trigonal bismuth tin telluride (Bi4SnTe7) (P-3m1) by rev-vdW-DF2 -> volume per atom 34.4 Å³/atom
orthorhombic neodymium tin sulfide (Nd2SnS5) (Pbam) by r2SCAN -> volume per atom 22.1 Å³/atom; vs expt.: volume = 21.40 Å³/atom (293 K, diffraction)
monoclinic NaMoO2(PO4) (P2_1/c) by r2SCAN -> volume per atom 12.8 Å³/atom; vs expt.: volume = 12.76 Å³/atom (diffraction)
Li2ZrTeO6 (R3) by r2SCAN -> volume per atom 10.7 Å³/atom; vs expt.: volume = 10.70 Å³/atom (diffraction)
rhombohedral ordered K0.75Li0.25I (R3m) by r²SCAN+rVV10 -> volume per atom 41.9 Å³/atom
orthorhombic tantalum osmium germanide (TaOsGe) (Pnma) by PBE -> volume per atom 15.8 Å³/atom
alpha-HfNI by r²SCAN+D3 -> volume per atom 23.8 Å³/atom
HfNbC2 (P4/mmm), 1 + 1 superlattice by r2SCAN -> volume per atom 11.8 Å³/atom